Formula; Symmetry; Case; experiment; Method; Remark; Result
ScMnCoSi₂; #119; -; -; r2SCAN; metallic, and in good metals electrons carry most of the heat; "Pugh's ratio B/G 1.81; longitudinal sound velocity vL 7.00 km/s; transverse elastic wave velocity vt 3.94 km/s; average sound velocity 4.39 km/s; TD 539 K; minimum phonon thermal conductivity 1.4 W/m-K"
Y₂Ni₄IrGa₃; #115; Mössbauer signal from 193Ir nuclei; -; r2SCAN; -; Ir Mössbauer isomer shift with respect to iridium metal 0.93 mm/s
NaCaAt₃; #194; -; -; PBEsol; -; calculated band gap 1.53 eV
C₁₄H₂₈Cu₂O₂₀(0 1 0) surface; #2; top layer HO (out of H₂O), then H (out of H₂O) and H, from the bulk band edges; -; HSE06; -; surface ionization potential 6.22 eV
YMgRh2Si2; P-3m1; -; -; r2SCAN; -; compression modulus 123 GPa
TiRuIrGa; #216; mobile holes (h⁺); -; HSE06 with spin–orbit coupling; -; "600 K Seebeck coefficient when doped to 1e+18 carriers per cubic centimeter 327 μV K⁻¹; 600 K Seebeck coefficient when doped to 1e+19 carriers per cubic centimeter 294 μV K⁻¹; 600 K Seebeck coefficient when doped to 1e+20 carriers per cubic centimeter 130 μV K⁻¹"
Hf₂(CN₂)N₂; #164; -; -; Boltzmann equation in r2SCAN; -; "off-diagonal fraction κOD/κL at room temperature (BTE, r2SCAN) 5.75 %; lattice thermal conductivity anisotropy κ_max/κ_min at room temperature (r2SCAN) 1.24; r2SCAN phonon thermal conductivity κph in the direction of poorest heat conduction at room temperature 3.11 W/m-K; average frequency-normalised phonon broadening at room temperature at the r2SCAN level 3.6 %; mean κ_lat at room temperature obtained by solving the phonon Boltzmann equation with r2SCAN force constants 3.59 W/m-K"
Cd2SnZn2Te5; Imm2; -; -; r2SCAN; -; "unit cell dimension a 4.488 Å; unit-cell edge length b 23.03 Å; c 6.631 Å; crystallographic density Dx 5.389 g/cc; mean NN distance 2.739 Å"
Sc₄C₂TeSe; #187; -; -; r2SCAN; -; "ratio of absorption cross-section to particle volume for a small sphere suspended in water at wavelengths of 400 to 700 nm 13 μm²/μm³; ratio of absorption cross-section to particle volume for a small sphere suspended in water at wavelengths of 700 to 1350 nm 6.6 μm²/μm³"
HfCuIn; #186; -; -; r2SCAN; -; Fermi-level density of states 0.21 per eV per atom
a-Si₀.₇₁P₀.₁₈Ca₀.₁₁O₁.₉₈; -; -; -; r2SCAN+rVV10; "a learned potential made the glass; this method failed its lab check; its conductivities tend to be low"; harmonic (Allen-Feldman) thermal conductivity at 600 K 0.972 W/m-K
C₇H₁₃InO₂; #2; -; -; r2SCAN+rVV10; -; "In 5s PDOS per atom integrated over occupied states 0.9; mean energy of the filled indium 5s states measured from the valence band edge -4.14 eV; In 5p PDOS per atom integrated over occupied states 1.0; mean energy of the filled indium 5p states measured from the valence band edge -3.76 eV; H 1s PDOS per atom integrated over occupied states 0.7; mean energy of the filled hydrogen 1s states measured from the valence band edge -5.30 eV"
Na₂Zn₃(SeO₃)₄; #15; -; volume = 14.16 Å³/atom (293 K, diffraction); optB86b-vdW; -; volume 14.2 Å^3/atom
a-Ge₀.₃₁Se₀.₅₇S₀.₁₂; -; -; -; r2SCAN+rVV10; a learned potential made the glass; "harmonic specific heat at 100 K 0.221 J/g·K; harmonic specific heat at 150 K 0.272 J/g·K; harmonic specific heat at 200 K 0.300 J/g·K; harmonic specific heat at 250 K 0.315 J/g·K; harmonic specific heat at room temperature 0.325 J/g·K; harmonic specific heat at 400 K 0.335 J/g·K"
Hf2Sb2S7; Imm2; -; -; r2SCAN+rVV10; -; "hole effective mass along b 0.68 m_0; hole effective mass along the a axis 2.2 m_0; hole effective mass along c 4.1 m_0"
Ti5In2C3; R-3m; -; -; PBEsol; -; "crystallographic density Dx 6.12 g/cc; E_compound − E_competing phases 1 meV/atom; density of states at the Fermi level 0.30 per eV per atom"
alpha-(UO₂)₂(C₂O₄)(OH)₂·2H₂O; -; -; -; r2SCAN+rVV10; -; "energy above the convex hull 43 meV/atom; cohesive energy Ec 5.33 eV atom⁻¹; crystallographic density Dx 4.61 g/cc; formation energy per atom including spin-orbit coupling -1.901 eV atom⁻¹"
SrCaPd₂Sn₄Si₂; #5; -; -; PET-OMAD-S (machine-learned potential); doubtful: it relaxed to a cell whose proportions differ from the given one's by over 8%; volume 22.9 Å^3/atom
C₇H₅O₂Cl; #4; -; -; r2SCAN+rVV10; -; "energy above the convex hull 265 meV/atom; cohesive energy Ec 5.12 eV atom⁻¹; crystallographic density Dx 1.69 g/cc"
K₂MnO₄; #62; -; density = 2.8 g/cm³ (296 K); r2SCAN+U; -; "energy above the convex hull 0.0 meV/atom; crystallographic density Dx 2.86 g/cc"
Mo₂Co₃Rh₃; #6; -; -; r2SCAN; metallic, and in good metals electrons carry most of the heat; "Pugh's ratio B/G 2.08; longitudinal sound velocity vL 6.14 km/s; transverse elastic wave velocity vt 3.32 km/s; average sound velocity 3.71 km/s; TD 470 K; minimum phonon thermal conductivity 1.3 W/m-K"
colemanite (CaB₃O₄(OH)₃·H₂O); -; -; -; r2SCAN; -; "electron effective mass along b 0.53 m_0; me* along [101̄] 0.57 m_0; me* at 23° from [101] 0.62 m_0"
MgMn₂GaO₆; #1; at a temperature of 600 K; -; r2SCAN+U; -; "size of cubic forces relative to harmonic forces in per cent for classical thermal motion 21; percent of heat-carrying phonon scattering due to four-phonon processes 7; coherences' conductivity κC as a percentage of total lattice thermal conductivity 13"
ABW-type RbAlSiO₄; -; electrons as charge carriers; -; HSE06 with spin–orbit coupling; -; "900 K Seebeck coefficient when doped to 1e+18 carriers per cubic centimeter -537 μV K⁻¹; 900 K Seebeck coefficient when doped to 1e+19 carriers per cubic centimeter -340 μV K⁻¹; 900 K Seebeck coefficient when doped to 1e+20 carriers per cubic centimeter -158 μV K⁻¹"
Zr₆InGa; #200; -; -; r2SCAN; -; "principal EFG component Vzz at the Zr site 10.5 ×10²¹ V/m²; zirconium electric field gradient (EFG) asymmetry parameter 0.11; Zr quadrupolar coupling magnitude 44.8 MHz; highest nuclear quadrupole resonance frequency of zirconium 13.4 MHz; principal EFG component Vzz at the In site 0.00 ×10²¹ V/m²; principal EFG component Vzz at the Ga site 0.00 ×10²¹ V/m²"
Ca2ScRuO6; P21/c; (010) surface, ending in O over O and Ca; -; r2SCAN; -; "energy of occupied surface states above the valence band maximum 0.20 eV; average surface stress (fxx + fyy)/2 (positive in tension) 0.1 N/m"
MgHf₂Zn₃; #123; -; -; r2SCAN; -; "Im ε_inter at ħω = 0.5 eV 59; Im ε_inter at ħω = 0.75 eV 50; Im ε_inter at ħω = 1 eV 30; Im ε_inter at ħω = 1.25 eV 26; Im ε_inter at ħω = 1.5 eV 22; Im ε_inter at ħω = 2 eV 17"
NiSeO₃; #62; -; -; HSE06; not the ground state; volume 11.0 Å^3/atom
YSc₅Zn₄; #123; -; -; r2SCAN; -; net magnetic moment μ 0.00 μ_B/atom
AgZnPS₄; #33; mobile holes (h⁺); -; HSE06 with spin–orbit coupling; -; "(S²σ/τ)_max at room temperature 8.0 ×10¹⁰ W/(m K² s); (S²σ/τ)_max at T = 600 K 15 ×10¹⁰ W/(m K² s); (S²σ/τ)_max at T = 900 K 19 ×10¹⁰ W/(m K² s)"
pyrite-type SnO2; Pa-3; -; SnO2 (P42/mnm): formation enthalpy = -580.8 kJ/mol (298 K, combustion calorimetry); PBEsol; -; formation enthalpy -1.67 eV atom⁻¹
GaAlTe₃; #9; small hole polaron; -; r2SCAN+rVV10; no self-trapped carrier was found; self-trapping energy EST 0.00 eV